First-principles data

crystal, space group, case, measured, method, remark, calculated band-gap energy [eV]
cubic ZrW2O8, P213, -, band gap = 4.0 eV (powder), revTPSS, -, 3.8
CaLa4N4, I4/m, -, -, HSE06, -, 0.0
tetragonal TaMo2, I4/mmm, -, -, r2SCAN, -, 0.0
La0.375Bi0.625VO4, I41/amd, random-alloy phase, -, HSE06, -, 4.3
OsO4, C2/c, -, -, HSE06+D3, -, 4.9
trigonal ZrNi2P2, P-3m1, -, -, r²SCAN+rVV10, -, 0.0
tetragonal double perovskite Sr2CaWO6, -, -, "Sr2CaWO6 (P21/c): band gap = 3.6 eV (powder, diffuse reflectance)", r2SCAN, -, 3.5
corundum-type Lu2S3, -, -, band gap = 3.18 eV (corundum), r2SCAN, -, 2.9
tetragonal Y2BiTe, P4/mmm, -, -, PBEsol, -, 0.0
trigonal BiSF, P3m1, "free-standing 2D crystal, 1L", -, rev-vdW-DF2, -, 2.0
monoclinic YMg9Ag3, C2/m, -, -, r2SCAN, -, 0.0
orthorhombic Ca3AlAs3, Pnma, -, -, r2SCAN, -, 1.1
SrS2O6, R3, "sheet, 3 layers", -, HSE06+D3, "doubtful: the cells may differ in a second way, such as a distortion that only some of them made, so their differences needn't come from the stated change", 7.2
orthorhombic Rb3AgI4, Cmmm, at the lattice parameters of Rb3InI4, -, PBEsol, -, 2.4
Na2UO4, Pbam, -, -, HSE06, -, 3.8
hexagonal Mg15Cr, P-6m2, -, -, r2SCAN, -, 0.0
triclinic C4H4ClCuN2S, P-1, -, -, HSE06, -, 2.2
trigonal KCuSnCl6, P-31c, -, -, r²SCAN+rVV10, -, 0.8
orthorhombic Ti2CrIr2CuGa2, Fmm2, -, -, BEEF-vdW, -, 0.0
tetragonal Ra(OH)Cl·2H2O, P4/nmm, -, -, r²SCAN+rVV10, -, 5.3
triclinic Nb2O5, P-1, at 4 GPa, Nb2O5 (phase not stated) at ambient pressure: band gap = 3.4 eV (approximate), rev-vdW-DF2, -, 2.5
orthorhombic CeNiAlGa3, Cmcm, at the lattice parameters of CeNiAlSi3, -, HSE06, doubtful: it relaxed to a cell whose proportions differ from the given one's by over 8%, 0.0
rhombohedral MgCd2HgO4, R3m, -, -, HSE06, -, 0.8
CdAuF5, P-1, -, -, HSE06, -, 4.2